First-principles data

Pr11Ni4In9 (Cmmm), (010) surface, ending in 2 In over 2 Pr / r2SCAN meta-GGA / vertical relaxation of surface indium (negative towards the centre of the slab) -0.06 angstrom
monoclinic AgSeO4 (C2/c, monoclinic) / r2SCAN meta-GGA / bulk-to-shear modulus ratio 1.61 / vl 2.89 km/s / transverse wave speed cT 1.69 km/s / average sound speed v_avg 1.87 km/s / characteristic Debye temperature Θ 223 K / κ_min 0.56 W m-1 K-1
triclinic V3W(PO4)6 (P1, triclinic) / r2SCAN+U and HSE06 / maximum polar-mode LO frequency ωLO 1268 cm^-1
rhombohedral CdSn2As2 (01-12) (R-3m, rhombohedral) / r2SCAN+rVV10 / surface energy γ 0.6 J/m²
monoclinic CdAl2Cl8 (Pc, monoclinic) / r2SCAN+rVV10 / bulk modulus B0 14 GPa
Eu(TeO3)Br (Pnma) / r2SCAN meta-GGA / average volume per atom 21 Å3/atom
tetragonal W2Al (I4/mcm, tetragonal) / PET-OMat-S (machine-learned potential) / highest zone-center phonon frequency of the computed cell 524.1 cm^-1
monoclinic La2MnGaO6 (P2_1/c, monoclinic) / r2SCAN+U and HSE06 / electronic part of the relative permittivity (εel) 4.73 / ionic permittivity 20.7 / refractive index n 2.17 / optical birefringence 0.132 / reflectance R (hν < Eg) 0.137 / electronic contribution to the polarizability 16.0 Å³ per formula unit
tetragonal Sr2SnO4 (strontium orthostannate) (P4_2/ncm, tetragonal), electron transport / r2SCAN + SOC / (PF/τ)_max (300 K) 2.7 ×10¹⁰ W/(m K² s) / (PF/τ)_max (600 K) 7.4 ×10¹⁰ W/(m K² s) / (PF/τ)_max (900 K) 13 ×10¹⁰ W/(m K² s)
Sr2Au4Zn3In (P-4m2) / r2SCAN meta-GGA / Sr 4d PDOS at EF (states/eV/Sr atom) 0.52 / Au 5d PDOS at EF (states/eV/Au atom) 0.061 / Zn 3d PDOS at EF (states/eV/Zn atom) 0.005 / In 5s PDOS at EF (states/eV/In atom) 0.043 / In 5p PDOS at EF (states/eV/In atom) 0.79
monoclinic La2O(CN2)2 (C2/c, monoclinic) / r2SCAN meta-GGA / modulus of rigidity (G) 39.0 GPa / Young's modulus E 103 GPa / Poisson's ratio 0.33 / mass density 4.96 g cm⁻³ / K 98.2 GPa / AU 0.33
rhombohedral Fe2Co3 (R-3m, rhombohedral) / PBEsol+DMFT / max. long-lived d moment (PM state) 2.292 Bohr magnetons / largest instantaneous d-shell magnetic moment 2.615 Bohr magnetons
rhombohedral Na2ZrSeO6 (R-3, rhombohedral) / DFT-LDA (remark: doubtful: it includes the strain energy of another functional's geometry) / formation energy per atom -2.1 eV atom⁻¹
tetragonal Y4HfN5 (001) (I4, tetragonal), outermost layer Y4HfN5, subsurface Y4HfN5 / r2SCAN meta-GGA / WF 1.7 eV
UReB3 (P63/mmc), +2.4% uniaxial strain along [11-20] / MACE-MPA-0 (machine-learned potential) / average volume per atom 12 Å3/atom [lab value: unstrained UReB3 (P63/mmc): volume 11.40 Å³/atom (diffraction)]
Ba2AuSi3 (Fddd) / r2SCAN meta-GGA / average volume of barium atoms by Bader partitioning 27.4 Å^3 / average volume of gold atoms by Bader partitioning 29.7 Å^3 / average volume of silicon atoms by Bader partitioning 24.3 Å^3
rhombohedral BiAl(BO3)2 (R-3, rhombohedral) / r2SCAN meta-GGA / mass of O2 liberated in step 1 per unit mass of starting material 2.3 %
tetragonal ScPt6In (P4/mmm, tetragonal) / GGA-PBEsol (remark: without LO-TO splitting) / maximum zone-center phonon frequency (no LO-TO splitting) 259 cm^-1
triclinic Sr(OH)Cl·4H2O (P-1, triclinic) / r2SCAN+rVV10 / Cl quadrupolar coupling magnitude 2.37 MHz / highest Cl NQR frequency 1.19 MHz
monoclinic Tl3OsCl7 (Cm, monoclinic) / r2SCAN+rVV10 / Os-site μ_spin magnitude (incl. SOC) 1.02 Bohr magnetons
cubic Sr6Si2NCl (Fm-3m, cubic) / r2SCAN+rVV10 / VB1–VB2 splitting 0.00 eV
orthorhombic PbBiFeTiO6 (Imm2, orthorhombic) / r2SCAN+U / net magnetization 0.0 Bohr magnetons per atom
orthorhombic Na2PtO2 (Immm, orthorhombic) / r2SCAN meta-GGA / average volume per atom 13 Å3/atom [lab value: volume 13.71 Å³/atom (diffraction)]
tetragonal Ba3Bi2O6 (I4/mmm, tetragonal) / HSE06 + SOC / equilibrium electron-hole pair density of the undoped crystal at 600 K 7e+15 cm⁻³ / equilibrium electron-hole pair density of the undoped crystal at 900 K 2.9e+17 cm⁻³
Tl3AtF2 (P21/m) / r2SCAN+rVV10 / effective hole mass along a direction tilted 11° from the normal to the a–b plane 0.31 m0 / mh* (11° from a) 0.97 m0 / effective mass of holes in the b direction 1.2 m0
triclinic Y11RhF36 (P1, triclinic) / r2SCAN meta-GGA / net magnetization 0.0 Bohr magnetons per atom
orthorhombic Mn3RhP2 (Pmc2_1, orthorhombic) / r2SCAN + SOC / magnetic polarization J (spin only) 0.63 T
Fe2Pt6B (Fm-3m) / r2SCAN meta-GGA / Fe-site μ_spin magnitude (incl. SOC) 3.59 Bohr magnetons
tetragonal Cu9Mg2InSn4Te16 (P-4, tetragonal) / r2SCAN meta-GGA / formation energy per atom -0.3 eV atom⁻¹
hexagonal TbCuPb (P6_3mc, hexagonal), electron transport / HSE06 hybrid DFT / (PF/τ)_max (300 K) 1.6 ×10¹⁰ W/(m K² s) / (PF/τ)_max (600 K) 6.4 ×10¹⁰ W/(m K² s) / (PF/τ)_max (900 K) 13 ×10¹⁰ W/(m K² s)
tetragonal CsTiF4 (100) (P4/nmm, tetragonal), outermost layer CsF, subsurface F, from the bulk band edges / r2SCAN+U / E_vac − E_CBM 0.7 eV
Pd5In (P-62m) / r2SCAN meta-GGA / bulk modulus B0 169 GPa